We ran r2SCAN+rVV10 shifted to the HSE06 gap on AgSbS (Pnma) and found that its refractive index at long wavelengths is 3.19, its electronic permittivity is 10.2, its refractive index at 589 nm is 3.43, its birefringence at long wavelengths is 0.135, its birefringence at 589 nm is 0.356 and its onset of direct absorption at 1 per μm is 1.08 eV. We ran r2SCAN on TiAl3-type VPd₃ (remark: metallic, and in good metals electrons carry most of the heat) and found that its bulk over shear modulus is 2.43, its longitudinal sound speed is 5.21 km/s, its transverse sound speed is 2.68 km/s, its mean sound speed is 3.01 km/s, its Debye temperature is 367 K and its minimum lattice thermal conductivity is 0.99 W/(m K). In experiments on it, the longitudinal speed of sound is 5.14 km/s (by ultrasonic measurement, on a polycrystal) and the transverse speed of sound is 2.66 km/s (by ultrasonic measurement, on a polycrystal). When La₆CoNiAg₂ (R3̄) is calculated with r2SCAN, the electrons per atom (filled shells, Ni 3d) is 8.8, the band centre from the Fermi level (filled shells, Ni 3d) is -2.55 eV, the electrons per atom (filled shells, Ag 4d) is 9.7 and the band centre from the Fermi level (filled shells, Ag 4d) is -4.96 eV. We ran r2SCAN on Sc₂IrGe₂ (C2/m) and found that its interband ε2 (0.5 eV) is 40, its interband ε2 (0.75 eV) is 30, its interband ε2 (1 eV) is 25, its interband ε2 (1.25 eV) is 23, its interband ε2 (1.5 eV) is 19 and its interband ε2 (2 eV) is 19.